First-principles data

r2SCAN+rVV10 gives rhombohedral Ca₂AsI [R3̄m] a volume of 30 Å³/atom. In the lab, Ca2AsI (R-3m) shows a volume of 31.10 Å³/atom (diffraction).
r2SCAN+rVV10 gives triclinic C₂₂H₂₀N₂O₁₈U₂ [P1̄] an electron occupation of the 2p subshell per nitrogen atom of 3.4, a barycentre of the filled part of the N 2p band referenced to the valence band edge E_v of -6.96 eV, an electron occupation of the 1s subshell per hydrogen atom of 0.6, a barycentre of the filled part of the H 1s band referenced to the valence band edge E_v of -5.86 eV, an electron occupation of the 6d subshell per uranium atom of 1.7 and a barycentre of the filled part of the U 6d band referenced to the valence band edge E_v of -3.65 eV.
DFT-r2SCAN gives cubic Cu₃MoS₄ [P4̄3m] a bulk modulus of 42 GPa.
GW (G0W0@PBE) predicts that tetragonal Ca₃Ga₂O₆ [I4/mmm] (under uniaxial strain of +2% in the [100] direction, other dimensions fixed) has a computed lowest direct band-gap energy E_dir of 3.805 eV and a median of the optical transition energies of 9.999 eV.
r2SCAN+rVV10 predicts that a cubic Li₂Te (110)/chalcopyrite AgGaTe₂ (101) junction has a work of interfacial separation of 0.308 J/m², a shortest nearest-neighbour distance across the interface of 2.76 Å and an interfacial dipole energy of -0.500 eV.
DFT-r2SCAN predicts that monoclinic SrGaTeO₅ [C2/c] has a volume of 14 Å³/atom.
r2SCAN+rVV10 gives orthorhombic BaCuScTeS₂ [Cmcm] a principal component of the electric field gradient at the tellurium site of 6.15 ×10²¹ V/m², an EFG asymmetry parameter η at the Te site of 0.61, a principal component of the electric field gradient at the sulfur site of 3.18 ×10²¹ V/m², an EFG asymmetry parameter η at the S site of 0.76, a modulus of the sulfur nuclear quadrupole coupling e²Qq/h of 5.33 MHz and a maximum sulfur nuclear quadrupole resonance (NQR) frequency of 2.91 MHz.
DFT-PBEsol predicts that monoclinic LaAlSe₂ [Pm] has an elastic-constant Debye temperature T_D of 308.1 K.
PET-OMat-S (machine-learned potential) gives tetragonal SrTi₂Pt₂ [I4/mmm] a lowest q = 0 optical phonon frequency ν_opt (minus sign if imaginary) of 107.8 1/cm.
DFT-r2SCAN gives monoclinic BaSc₂Si₃O₁₀ [P2₁/m] a Fröhlich coupling constant α for holes of 8.00 and an effective LO phonon energy ħω_LO of 66 meV.
r2SCAN+U gives trigonal CuCoCrF₆ [P3̄1c] an effective mass of electrons in the (001) plane of 9.2 m_e and a conduction-band effective mass along c of 4.3 m_e.
PET-OMat-S (machine-learned potential) gives hexagonal Mg₂AgAl [P6₃/mmc] a Voigt–Reuss–Hill shear modulus of 33.28 GPa, a modulus of elasticity (Hill average) of 83.88 GPa, an elastic constant C11 of 118.6 GPa, an elastic constant C12 of 53.25 GPa, an elastic constant C13 of 20.20 GPa and an elastic constant C33 of 106.9 GPa.